r²SCAN run on Y2Rh2Cu (Immm) finished: formation energy per atom = -0.68 eV atom⁻¹
r²SCAN+U run on Rb4SrMn3F12 (Im-3m) finished: asymmetry parameter of the electric field gradient at Mn = 0.00, unsigned quadrupole coupling constant (QCC) of Mn = 31.3 MHz, highest-frequency Mn NQR line = 9.39 MHz
EAM (force field) run on AlPd3 (Pm-3m) finished: lowest ω_opt(Γ) (< 0 if imaginary) = 116.8 cm^-1
r²SCAN run on BaSrZn2O2Te2 (P3m1) finished: position of the strongest Raman peak = 149 cm^-1, percent area of the most intense Raman band = 17, scattering efficiency of the most intense Raman band = 110 ×10⁻⁹ per cm per sr, total Raman scattering efficiency = 640 ×10⁻⁹ per cm per sr, average electronic permittivity εel = 5.48
r²SCAN+U run on Y4Co3RuO14 (R-3m) finished: site magnetic moment (max.) = 1.58 μ_B, μ0M = 0.00 T, min(E_non-FM) − EFM = -4 meV per magnetic atom
the study of a defect in HSE06 (with r²SCAN's lattice and size correction) run on MgCdO2 (Pna21), O vacancy finished: HSE06 donor ionization energy = 0.96 eV, HSE06-calculated depth of the deepest anion vacancy defect level, measured from the nearer of the VBM and CBM = 0.96 eV
HISS run on La2Pd4Ga3Si (P-4m2) finished: computed band gap = 0.00 eV
r²SCAN run on V6CoRh (Pm-3) finished: K0 = 222 GPa
r²SCAN+rVV10 run on Tl3Sc3PaSe8 (R-3m) finished: average electron effective mass = 2.90 m₀
r²SCAN run on In2Ta3S6 (R32) finished: average interband dielectric loss factor ε″ over the 800–2500 nm band = 1.8
r²SCAN run on Cu2MnSiSe4 (I-42m) finished: ∂Eg/∂p = 44.3 meV/GPa, computed band gap volume deformation potential = -3.01 eV, computed volume deformation potential of the minimum direct band gap = -3.01 eV, fractional change in magnetic moment per fractional change in volume = 0.09, hydrostatic bulk modulus = 68.1 GPa
HSE06 + SOC run on Al0.25Ga0.75As0.5625Sb0.4375/In0.375Ga0.625As heterojunction (substrate: InP(001)) finished: CBM of In0.375Ga0.625As relative to Al0.25Ga0.75As0.5625Sb0.4375 = -0.611 eV, VBM of Al0.25Ga0.75As0.5625Sb0.4375 relative to In0.375Ga0.625As = 0.199 eV, computed bandgap of Al0.25Ga0.75As0.5625Sb0.4375 = 1.015 eV, computed bandgap of In0.375Ga0.625As = 0.602 eV
r²SCAN run on HfZr2Si2 (P4/mbm), (201) face finished: workfunction = 4.08 eV
r²SCAN run on HfAl (P4/mmm) finished: formation energy per atom = -0.39 eV atom⁻¹ [expt.: HfAl (Cmcm): formation enthalpy -79.79 kJ/mol (direct synthesis calorimetry)]
r²SCAN run on AgNbF6 (R-3) finished: single-crystal elastic constant C11 = 18.2 GPa, single-crystal elastic constant C12 = 3.6 GPa, single-crystal elastic constant C13 = 10.4 GPa, single-crystal elastic constant C33 = 18.8 GPa, single-crystal elastic constant C44 = 11.1 GPa, single-crystal elastic constant C14 = -5.9 GPa
PET-OMat-S (machine-learned potential) run on Sr2RhAl (R3m) finished: lowest ω_opt(Γ) (< 0 if imaginary) = 98.93 cm^-1
r²SCAN run on CaAg2IrF8 (P2/m) finished: mass per unit volume = 5.96 g/cc
r²SCAN run on OsPS (P21/c), temperature: 600 K finished: 50% thermal conductivity accumulation frequency = 90 cm^-1, 90% thermal conductivity accumulation frequency = 166 cm^-1
PET-OMat-S (machine-learned potential) run on Na3CaYTe4 (P-43m) finished: longitudinal sound velocity vl (polycrystalline) = 3.200 km s⁻¹, polycrystalline transverse sound velocity = 1.354 km s⁻¹, Debye temperature from elastic constants = 134.5 K
r²SCAN+U+rVV10 run on Rb3TlMn2Cl9 (P-3m1) finished: magnitude of the spin contribution to the thallium magnetic moment in the presence of SOC = 0.20 μ_B, magnitude of the spin contribution to the manganese magnetic moment in the presence of SOC = 4.36 μ_B
r²SCAN + SOC run on CrNb2Se4 (C2/m) finished: MCA constant = 0.14 MJ/m³, MCA energy = 0.13 meV per magnetic atom
r²SCAN run on Cu2CdSiSe4 (I-42m) finished: position of the strongest Raman peak = 213 cm^-1, percent area of the most intense Raman band = 50, scattering efficiency of the most intense Raman band = 9200 ×10⁻⁹ per cm per sr, total Raman scattering efficiency = 18000 ×10⁻⁹ per cm per sr, average electronic permittivity εel = 8.51
HSE06+D3(BJ) run on C9H7As3 (P-1), P = 4 GPa finished: computed band gap = 0.72 eV
r²SCAN run on BaSi2O5 (Pnma) finished: maximum polar LO phonon wavenumber = 1137 cm^-1